With r2SCAN+U, we obtain for rhombohedral Cs2 F12 Mn3 Sc1 (R-3m, rhombohedral) a magnetic moment of 0.78 μB per atom.
Calculations on Li2GeI4 (R-3m) with r2SCAN+rVV10 yield a magnetic moment of 0.00 μB per atom.
With DFT-r2SCAN, we obtain for cubic Al24 Mn1 Ti7 (Pm-3m, cubic) a magnetic moment of 0.15 μB per atom.
Calculations on cubic Au1 Fe4 Mo1 (F-43m, cubic) (+1% equibiaxial strain in (001)) with DFT-r2SCAN (remark: doubtful) yield a magnetic moment of 1.38 μB per atom.
With DFT-r2SCAN, we obtain for trigonal C1 Sc2 Y2 (P-3m1, trigonal) a magnetic moment of 0.00 μB per atom.
Experimentally, Ca2FeMoO6 (P21/c) has a net moment of 0.36 μB/atom (give or take 0.1, with Fe on 4% of the Mo sites, at 5 K, by SQUID magnetometry, on a polycrystal). Calculations on Ca2FeMoO6 (Fm-3m) with DFT-PBEsol yield a magnetic moment of 0.40 μB per atom.
With DFT-r2SCAN, we obtain for monoclinic F2 In1 O2 Y1 (P2₁, monoclinic) a magnetic moment of 0.00 μB per atom.
Calculations on Ti2FeZn3 (P63/mmc) with DFT-r2SCAN yield a magnetic moment of 0.06 μB per atom.
With DFT-r2SCAN, we obtain for orthorhombic Cu2 Ti2 Zn1 (Cmmm, orthorhombic) a magnetic moment of 0.00 μB per atom.
With r2SCAN+rVV10, we obtain for rhombohedral ordered Sr₀.₂₅Ca₀.₇₅Se (R-3m, rhombohedral) a magnetic moment of 0.00 μB per atom.
Calculations on triclinic Na2 O19 Os4 Se4 (P-1, triclinic) with DFT-r2SCAN yield a magnetic moment of 0.00 μB per atom.
With DFT-r2SCAN, we obtain for cubic Ag1 N1 Ti3 (Pm-3m, cubic) a magnetic moment of 0.00 μB per atom.
Calculations on hexagonal Ga1 Rh1 Ti1 (P-62m, hexagonal) with DFT-r2SCAN yield a magnetic moment of 0.00 μB per atom.
Calculations on cubic Mn1 Ru2 Sn1 (Fm-3m, cubic) with optB86b-vdW+SOC (remark: not the ground state) yield a magnetic moment of 0.77 μB per atom.
With DFT-HSE06, we obtain for BeThO3 (Pm-3m) a magnetic moment of 0.00 μB per atom.
Calculations on triclinic La1 Mn2 O12 Sr3 Ti2 (P1, triclinic) with r2SCAN+U yield a magnetic moment of 0.00 μB per atom.
Calculations on trigonal Al2 Mg2 N3 Na2 Zr6 (P-3m1, trigonal) with DFT-r2SCAN yield a magnetic moment of 0.00 μB per atom.
Calculations on hexagonal Er1 Pt1 (P6₃/mmc, hexagonal) with DFT-r2SCAN (remark: 4f moments left out) yield a magnetic moment of 0.00 μB per atom.
With DFT-r2SCAN, we obtain for monoclinic Ge2 Ho2 O7 (C2/m, monoclinic) (remark: 4f moments left out) a magnetic moment of 0.00 μB per atom.
With r2SCAN+U, we obtain for trigonal F9 Mn1 Rb3 Zn2 (P-3m1, trigonal) a magnetic moment of 0.00 μB per atom.
Calculations on Zn2Nb2Te5 (P63/mmc) with r2SCAN+rVV10 yield a magnetic moment of 0.00 μB per atom.
Calculations on orthorhombic Cd2 O4 Sn1 (Pbam, orthorhombic) with DFT-HSE06 yield a magnetic moment of 0.00 μB per atom.
With DFT-r2SCAN, we obtain for Ba2PI (R-3m) a magnetic moment of 0.00 μB per atom.
Calculations on tetragonal Br2 Ca1 Cu1 O2 Sr1 (I4mm, tetragonal) with r2SCAN+U+rVV10 yield a magnetic moment of 0.00 μB per atom.